DFT results

Calculations on Na2MnGe2Se6 (space group I4/mcm) with PBE+D3 (remark: D3 may have made this false) yield a volume of 25 Å³/atom. Experimentally, it has a volume of 26.19 Å³/atom (153 K, diffraction).